Mn₃Pd₃Pt₂Ni₂ [#99] was studied in TM, where its theoretical energy band gap equals 0.00 eV.
eitelite Na₂Mg(CO₃)₂ was studied in r2SCANh, where its theoretical energy band gap equals 6.34 eV.
Within HSE06, NaLiTl₂Cl₈ [#82] is found to have a theoretical energy band gap of 3.28 eV.
PrAuSn [P63mc] was studied in HSE06 (remark: 4f levels left out), where its theoretical energy band gap equals 0.00 eV.
LuAP perovskite was studied in HSE06, where its theoretical energy band gap equals 7.76 eV.
Within HSE06, C₁₀H₈Br₂F₂Sb₂Pt [#2] is found to have a theoretical energy band gap of 0.53 eV.
Within HSE06, BiGa₂AlN₄ [#5] is found to have a theoretical energy band gap of 1.05 eV.
LuIn₇Ga₂₄O₄₈ [#8] was studied in B3LYP, where its theoretical energy band gap equals 3.63 eV.
ZrCrSi₄C₆ [#25] ([001] axis strained by -3%, remaining dimensions unchanged) was studied in PBEsol+DMFT, where its theoretical energy band gap equals 0.00 eV.
Within HSE06+D3, Ge₂H₆O₂S [#63] is found to have a theoretical energy band gap of 4.23 eV.
Within HSEsol, columbite manganese niobate is found to have a theoretical energy band gap of 3.60 eV.
Within HSE06, Li₅PO [#123] is found to have a theoretical energy band gap of 1.26 eV.
In experiments on Ba3Lu4O9 (R3), the band gap is 5.64 eV (powder, diffuse reflectance). Ba3Lu4O9 [R3] was studied in HSE06, where its theoretical energy band gap equals 5.00 eV.
Within M08-SO, Rb₆GaBAs₄ [#5] is found to have a theoretical energy band gap of 2.68 eV.
Co₂NiAgAl₄ [#65] was studied in PBEsol, where its theoretical energy band gap equals 0.00 eV.
CmZnAsO [#129] was studied in HSE06, where its theoretical energy band gap equals 1.64 eV.
Within HSE06, Pb₂Hg₃SSe₄ [#160] (remark: doubtful: the cells may differ in a second way, such as a distortion that only some of them made, so their differences needn't come from the stated change) is found to have a theoretical energy band gap of 1.00 eV.
Within HSE06, C₂₁H₁₉P [#1] is found to have a theoretical energy band gap of 3.60 eV.
AgIn3As2S2 [P-4m2] was studied in DD-RSH-CAM with spin-orbit coupling, where its theoretical energy band gap equals 0.76 eV.
Within DD-RSH-CAM, CsNdZnTe₃ [#63] (remark: 4f levels left out) is found to have a theoretical energy band gap of 2.49 eV.
Bi₄As₂Se₃ [#164] (-0.75% [1-100] uniaxial strain) was studied in r2SCAN+D4, where its theoretical energy band gap equals 0.62 eV.
Experiment gives CuGaS2 (I-42d) a band gap of 2.49 eV. chalcopyrite copper gallium sulfide (geometry: r2SCAN) was studied in LAK, where its theoretical energy band gap equals 1.58 eV.
Within HSE06, (C₁₀H₁₀N₂)(C₄O₄) [#2] is found to have a theoretical energy band gap of 3.27 eV.
Li3TbBi2S6 [C2/m] was studied in HSE06 (remark: 4f levels left out), where its theoretical energy band gap equals 2.63 eV.